| Formula | Symmetry | Case | Method | Remark | Result | observed |
|---|---|---|---|---|---|---|
| La3ScSb5 | P63/mcm, No. 193 | - | r2SCAN+rVV10 | - | energy above hull 0.0 meV/atom; cohesive energy 4.71 eV/atom; states at Fermi level 0.27 per eV per atom; unenhanced Sommerfeld coefficient 5.67 mJ/(mol K²); density 6.94 g/cm³; formation energy with spin-orbit coupling -1.285 eV/atom | - |
| PdNi2Ga | P4/mmm | +1.6% biaxial strain in the (110) plane | PBEsol+DMFT | - | electronic heat capacity coefficient γ 27.600 mJ/(mol K²) | - |
| TiNi4Ir | C2/m, No. 12 | - | r2SCAN | - | energy above hull 83 meV/atom; cohesive energy 5.38 eV/atom; states at Fermi level 0.82 per eV per atom; unenhanced Sommerfeld coefficient 11.58 mJ/(mol K²); density 11.15 g/cm³; formation energy with spin-orbit coupling -0.313 eV/atom | - |
| Sc6SiP2Se3 | C2/m, No. 12 | - | r2SCAN | - | energy above hull 18 meV/atom; cohesive energy 5.28 eV/atom; states at Fermi level 0.33 per eV per atom; unenhanced Sommerfeld coefficient 9.5 mJ/(mol K²); density 4.14 g/cm³ | - |
| β-MoNi4 | - | - | PBEsol+DMFT | - | electronic heat capacity coefficient γ 18.925 mJ/(mol K²) | - |
| NASICON-type KZr2(PO4)3 | - | - | r2SCAN | - | isochoric heat capacity (50 K) 61 J/(mol K); isochoric heat capacity (100 K) 139 J/(mol K); isochoric heat capacity (200 K) 239 J/(mol K); isochoric heat capacity (298 K) 301 J/(mol K); isochoric heat capacity (600 K) 389 J/(mol K); isochoric heat capacity (1000 K) 425 J/(mol K) | - |
| ReOs | Pmma, No. 51 | - | PET-OMAD-S (machine-learned potential) | - | mean linear thermal expansion coefficient at 300 K 4.941 10⁻⁶/K; mean Grüneisen parameter at 300 K 1.922; heat capacity at constant pressure at 300 K 48.06 J/(mol K); entropy at 298.15 K 68.22 J/(mol K) | - |
| Hf4CuAlN2 | P-6m2, No. 187 | - | r2SCAN | - | energy above hull 124 meV/atom; cohesive energy 6.36 eV/atom; states at Fermi level 0.39 per eV per atom; unenhanced Sommerfeld coefficient 7.36 mJ/(mol K²); density 11.32 g/cm³; formation energy with spin-orbit coupling -1.048 eV/atom | - |
| SiGe3C4 | P-43m | - | PBEsol | - | mean linear thermal expansion coefficient at 300 K 3.182 10⁻⁶/K; mean Grüneisen parameter at 300 K 0.814; heat capacity at constant pressure at 300 K 126.64 J/(mol K); entropy at 298.15 K 103.28 J/(mol K) | - |
| Hf7N8 | P-1, No. 2 | - | r2SCAN | - | energy above hull 0.0 meV/atom; cohesive energy 7.43 eV/atom; states at Fermi level 0.20 per eV per atom; unenhanced Sommerfeld coefficient 7.2 mJ/(mol K²); density 12.39 g/cm³; formation energy with spin-orbit coupling -1.902 eV/atom | - |
| KNbO(P2O7) | P21/c, No. 14 | - | r2SCAN | - | isochoric heat capacity (50 K) 43 J/(mol K); isochoric heat capacity (100 K) 95 J/(mol K); isochoric heat capacity (200 K) 161 J/(mol K); isochoric heat capacity (298 K) 200 J/(mol K); isochoric heat capacity (600 K) 259 J/(mol K); isochoric heat capacity (1000 K) 282 J/(mol K) | - |
| Ta2VCN2 | Cm, No. 8 | - | PBEsol+DMFT | - | electronic heat capacity coefficient γ 8.910 mJ/(mol K²) | - |
| amorphous 41.8La2O3–44HfO2–7.1ZrO2–7.1TeO2 (mol%) | - | - | r2SCAN+rVV10 | a learned potential made the glass | vibrational entropy at 300 K 2.91 k_B per atom; zero-point energy 56.0 meV/atom | - |
| rock-salt BaO | Fm-3m | - | r2SCAN | - | mean Grüneisen parameter at 300 K 1.792; heat capacity at constant pressure at 300 K 48.02 J/(mol K); entropy at 298.15 K 72.18 J/(mol K) | Grüneisen parameter 1.56, heat capacity 11.34 cal/(mol K) (298 K), standard entropy 70.4 J/(mol K) (298 K) |
| Mg6AuZn | I4/mmm | - | r2SCAN | - | energy above hull 72 meV/atom; cohesive energy 2.07 eV/atom; states at Fermi level 0.32 per eV per atom; unenhanced Sommerfeld coefficient 6.00 mJ/(mol K²); density 4.26 g/cm³; formation energy with spin-orbit coupling -0.180 eV/atom | - |
| La5Pd5Cu2 | C2/m | - | r2SCAN | - | energy above hull 41 meV/atom; cohesive energy 4.67 eV/atom; states at Fermi level 0.61 per eV per atom; unenhanced Sommerfeld coefficient 17.4 mJ/(mol K²); density 7.97 g/cm³ | - |
| ZnAl2O4 spinel | Fd-3m | - | first-order quasi-harmonic phonons in HSE06 (with r2SCAN's k-mesh correction) | - | Reuss bulk modulus at 300 K by HSE06 203.6 GPa; mean linear thermal expansion at 300 K by HSE06 5.8 10⁻⁶/K; mean Grüneisen parameter at 300 K by HSE06 1.20; heat capacity at constant pressure at 300 K by HSE06 119.7 J/(mol K); thermal pressure coefficient at 300 K by HSE06 3.55 MPa/K; volume at 300 K with vibrations by HSE06 9.53 Å³ per atom | bulk modulus 201.7 GPa (gahnite, powder, isothermal, third-order Birch-Murnaghan, unusually high K' = 7.62), linear thermal expansion coefficient 8.7 10⁻⁶/K (spinel, mean value), Grüneisen parameter 1.39 (spinel, powder, X-ray diffraction), heat capacity 124 J/(mol K) (spinel), volume 9.44 Å³/atom (diffraction) |
| YNbGe | P4/nmm | temperature: 1950, phases: both | r2SCAN | - | change of enthalpy from crystal to melt at 1950 K, by ab initio dynamics 122.4 kJ/mol; change of volume from crystal to melt at 1950 K, by ab initio dynamics 6.8 %; density of the melt at 1950 K, by ab initio dynamics 5.85 g/cm³; mean diffusion coefficient of the melt's atoms at 1950 K, by ab initio dynamics 1.6 10⁻⁵ cm²/s; density of states at the Fermi level of the melt at 1950 K, by ab initio dynamics 0.82 per eV and atom; volume of the crystal at 1950 K, by ab initio dynamics 22.54 Å³ per atom | - |
| HfFeSi | Pnma, No. 62 | - | r2SCAN | - | energy above hull 0.0 meV/atom; cohesive energy 5.92 eV/atom; states at Fermi level 0.21 per eV per atom; unenhanced Sommerfeld coefficient 1.44 mJ/(mol K²); density 9.75 g/cm³; formation energy with spin-orbit coupling -0.687 eV/atom | - |
| Sc2Co5ZnB2 | P4/mbm, No. 127 | - | r2SCAN | - | energy above hull 1 meV/atom; cohesive energy 4.94 eV/atom; states at Fermi level 0.31 per eV per atom; unenhanced Sommerfeld coefficient 7.3 mJ/(mol K²); density 7.04 g/cm³ | - |
| MoNAs | C2/m, No. 12 | - | PBEsol+DMFT | - | electronic heat capacity coefficient γ 3.492 mJ/(mol K²) | - |
| Nb5V2 | I4/mmm | - | r2SCAN | - | energy above hull 56 meV/atom; cohesive energy 5.90 eV/atom; states at Fermi level 1.11 per eV per atom; unenhanced Sommerfeld coefficient 18.34 mJ/(mol K²); density 7.91 g/cm³ | - |
| YRh2AlGe | P4/nmm, No. 129 | - | PBEsol+DMFT | - | electronic heat capacity coefficient γ 7.400 mJ/(mol K²) | - |
| AgMgSn2Te4 | P2/m, No. 10 | - | r2SCAN+rVV10 | - | energy above hull 31 meV/atom; cohesive energy 3.14 eV/atom; states at Fermi level 0.20 per eV per atom; unenhanced Sommerfeld coefficient 3.68 mJ/(mol K²); density 6.50 g/cm³; formation energy with spin-orbit coupling -0.392 eV/atom | - |